DFT results

When Zr4RhCu in I422 is calculated with DFT (r2SCAN), the crystallographic density Dx is 7.61 g/cm³, the cohesive energy is 5.71 eV atom⁻¹ and the total DOS at the Fermi energy is 1.07 per eV per atom.

We ran r2SCAN+rVV10 on Y₄CI₅ in #12 (wavelength: 633, thickness: 10) and found that its b* is 10, its C* (CIE L*C*h) is 11, its flat-surface absorptance averaged over the solar spectrum is 73 %, its visible light transmittance of a film 10 nm thick is 66 %, its hyperbolic bandwidth is 0.48 eV and its polarization-dependent reflectance difference (633 nm) is 12 points.

When alpha-alane (AlH₃) (+0.75% (0001) biaxial strain) is calculated with DFT (PBE), the strain-induced change in total energy is 0.010 meV/atom and the average in-plane normal stress (+ tensile, − compressive) is 0.357 GPa.

When Y₂Pt₂Pb in #127 is calculated with r2SCAN, from the optical spectrum, the Drude plasma frequency is 4.66 eV.

When Li₂Pd₂Sn in #166 (wavelength: 633, thickness: 10) is calculated with DFT (PBE), the smallest principal plasma frequency ħω_p is 4.95 eV, the power reflection coefficient at 633 nm is 72 %, the −ε1/ε2 at 633 nm is 1.36, the CIE 1976 lightness (L*) is 83, the a* value is 5 and the b* is 11.

When In₂GaN₃ in #164 is calculated with DFT (PBEsol), the single-crystal elastic constant C33 is 387.1 GPa, the single-crystal elastic constant C44 is 102.7 GPa, the νH is 0.288, the longitudinal wave velocity of the polycrystalline aggregate is 6.213 km/s, the transverse sound velocity vt of the polycrystalline aggregate is 3.387 km/s and the elastic-constant Debye temperature TD is 498.0 K.

When YCuZnP₂ in #156 is calculated with DFT (r2SCAN), the average volume per atom is 17.7 Å^3/atom.

We ran revPBE on Mo in Im-3m (+3% uniaxial strain along [111]) and found that its density of states within about 0.2 eV of the Fermi energy is 0.635 states/eV per atom, its mean Fermi speed is 7.777 10⁵ m/s, its intraband plasma frequency ωp (isotropic average) is 8.322 eV, its in-plane Drude plasma frequency is 8.286 eV, its unscreened plasma frequency along c is 8.392 eV and its bulk resistivity × MFP, directional mean is 6.247 10⁻¹⁶ Ω m². In the lab, Mo (Im-3m) shows a product of resistivity and mean free path of 7.7 10⁻¹⁶ Ω m² (film, 295 K, by Fuchs' model, Fuchs-Sondheimer fit of resistivity against thickness). In the lab, unstrained Mo (Im-3m) shows a plasma energy of 7.46 eV (Drude fit by eye to infrared optical constants) and a plasma energy of 7.46 eV (by Drude fit to optical constants).

When AcAg in #221 is calculated with DFT (r2SCAN), the crystallographic density Dx is 9.00 g/cm³, the ΔE vs. competing phases is 11 meV/atom, the cohesive energy is 3.47 eV atom⁻¹ and the total DOS at the Fermi energy is 0.54 per eV per atom.

We ran DFT (PBEsol) on Cs₃RbF₄ in #221 and found that its signed birefringence (nε − nω) is 0.000.

When SrGeTeO₆ in #149 is calculated with hybrid DFT (HSE06), the average volume per atom is 13.5 Å^3/atom. In the lab, it shows a volume of 13.34 Å³/atom (diffraction).

When K2Pb2S3 in C2/c is calculated with r2SCAN+rVV10, the theoretical E_gap is 2.05 eV.

We ran DFT (r2SCAN) on RbLiMgI4 in I222 and found that its ΔEf is -1.42 eV atom⁻¹.

We ran DFT (r2SCAN) on LiAgBr₂ in #115 and found that its crystallographic density Dx is 4.13 g/cm³, its ΔE vs. competing phases is 18 meV/atom and its cohesive energy is 2.86 eV atom⁻¹.

We ran DFT (r2SCAN) on fcc Pr (remark: 4f moments left out) and found that its magnetization M is 0.00 μB/atom.

When the (112) surface of Pd2Pt2In in C2/m is calculated with DFT (r2SCAN), the r2SCAN E_ads(CH₄, molecular) is -0.08 eV and the CH₄ dissociated-state energy with the fragments next to each other (r2SCAN meta-GGA) is 0.01 eV.

When Li5CrMn3As4 in Cm is calculated with DFT (r2SCAN), the magnetization M is 0.00 μB/atom.

When Hg₂VF₅ in #74 is calculated with the learned potential PET-OMATPES, at its own relaxed structure and not DFT's, the volume after relaxation with a machine learning potential is 21.52 Å^3/atom, the MLIP formation energy (MLIP-relaxed structures) is -2.182 eV atom⁻¹ and the energy relative to competing phases from a machine-learning potential at its own optimized geometries is 113 meV/atom.

We ran DFT (r2SCAN) on Na₃La₃SnGe₂ in #26 and found that its crystallographic density Dx is 4.93 g/cm³, its cohesive energy is 3.48 eV atom⁻¹ and its total DOS at the Fermi energy is 0.03 per eV per atom.

We ran PET-OMAD-S (machine-learned potential) on TaPd₂ in #71 and found that its B0 is 216 GPa.

When LiAg₂Ga(110) in #225 (slab thickness = 9.0 Å) is calculated with revPBE, the work function is 3.97 eV.

We ran MACE-MPA-0+D3(BJ) (machine-learned potential) on YSeH in #187 and found that its average volume per atom is 16.4 Å^3/atom.

We ran r2SCAN+D4 on SbCNCl₆ in #36 and found that its crystallographic density Dx is 2.34 g/cm³ and its ΔE vs. competing phases is 131 meV/atom.

We ran DFT (r2SCAN) on NaRhSnO4 in Imma and found that its crystallographic density Dx is 5.76 g/cm³, its ΔE vs. competing phases is 20 meV/atom and its cohesive energy is 4.57 eV atom⁻¹.